We ran r²SCAN+rVV10 on ThHSI [R3m, No. 160] and found that its mean Bader charge (Th) is 2.28 e, its mean Bader charge (H) is -0.60 e, its mean Bader charge (S) is -1.14 e and its mean Bader charge (I) is -0.54 e.

We ran r2SCAN meta-GGA on intermetallic La2AlSn2 [Immm, No. 71] and found that its resistivity times mean free path along worst axis is 47.6 ×10⁻¹⁶ Ω m² and its spin polarisation of current is -10 %.

We ran r²SCAN+U on ScNpMoO6 (scandium neptunium molybdenum oxide) [P4_2nm, No. 102] and found that its energy above hull is 134 meV/atom and its density is 6.86 g/cm³.

When Rb3KAg2As2 (rubidium potassium silver arsenide) [Pm, No. 6] is calculated with r²SCAN+rVV10, the energy above hull is 3 meV/atom, the cohesive energy is 2.45 eV/atom and the density is 4.38 g/cm³.

When HfC on a BAs(110) substrate is calculated with r²SCAN with HSE06 band edges (remark: this method failed a lab check: a barrier's change between two contacts on one III–V crystal; this method failed a lab check: a barrier's change between two nitrides or other such compounds on Si or Ge), the electron barrier is 1.43 eV and the hole barrier is 0.329 eV.

We ran HSE06 + spin-orbit coupling on In0.6875Ga0.3125As/In0.375Al0.625As0.5Sb0.5 on In0.9375Al0.0625As(001) and found that its electron barrier from the first layer into the second is 1.04 eV, its hole barrier from the first layer into the second is -0.0388 eV, its calculated first layer's gap is 0.258 eV and its calculated second layer's gap is 1.26 eV.

We ran DFT (PBEsol) on intermetallic V4CuAgGa2 [Pm, No. 6] and found that its formation energy is -0.07 eV per atom.

When TlBS2 [R-3m, No. 166] (T = 300 K) is calculated with r2SCAN meta-GGA, the lattice thermal conductivity within one 100 nm grain (a) is 1.1 W/(m K), the lattice thermal conductivity within one 100 nm grain (b) is 1.1 W/(m K) and the lattice thermal conductivity within one 100 nm grain (c) is 0.27 W/(m K).

When Ti2Ni2Al [P4/mbm] is calculated with r2SCAN meta-GGA (remark: metallic, and in good metals electrons carry most of the heat), the bulk over shear modulus is 2.14, the longitudinal sound speed is 6.77 km/s, the transverse sound speed is 3.63 km/s, the mean sound speed is 4.06 km/s, the Debye temperature is 504 K and the minimum lattice thermal conductivity is 1.4 W/(m K).

When VOCl [Pmmn] is calculated with r2SCAN meta-GGA, the spin moment of V is 1.50 μB. When VOCl (Pmmn) is measured, the ordered moment is 1.3 μB (for V, roughly, at 2 K, by neutron diffraction, on a powder).

When Li2MnSnS4 (lithium manganese tin sulfide) [Pc, No. 7] is calculated with r²SCAN and HSE06 (remark: signs depend on the cell's orientation), the piezoelectric stress coefficient (e31) is -0.02 C/m², the piezoelectric stress coefficient (e32) is 0.01 C/m², the piezoelectric stress coefficient (e33) is 0.00 C/m² and the piezoelectric stress coefficient (e35) is 0.11 C/m².

We ran r2SCAN meta-GGA on intermetallic Ca2Ni5Ga4 [Fmmm, No. 69] and found that its mean Bader charge (Ca) is 1.40 e, its mean Bader charge (Ni) is -0.52 e and its mean Bader charge (Ga) is -0.05 e.

When CuGe2SiP4 [I-42m, No. 121] is calculated with r2SCAN meta-GGA, the formation energy is -0.09 eV per atom.

When the (100) surface of La5Nb2O12 [C2/m] (ending in 2 La over 4 O, from the bulk band edges) is calculated with r2SCAN meta-GGA (remark: The ionisation energy lies outside the usual range, so it may be wrong), the surface electron affinity is 0.63 eV.

When AgPtIrO6 (silver platinum iridium oxide) [P-31c, No. 163] (T = 600 K) is calculated with r2SCAN meta-GGA, the median free path (heat carriers) is 16 nm, the median speed (heat carriers) is 2.3 km/s and the median lifetime (heat carriers) is 6.6 ps.

We ran rSCAN on intermetallic ScAgCd2 [Fm-3m, No. 225] and found that its density of states within about 0.2 eV of the Fermi level is 0.429 states/eV per atom and its mean Fermi velocity is 6.071 10⁵ m/s.